Hydrogen (H)
Electron affinity: 0.75 eV

Helium (He)
Electron affinity: no stable anion

Lithium (Li)
Electron affinity: 0.62 eV

Beryllium (Be)
Electron affinity: no stable anion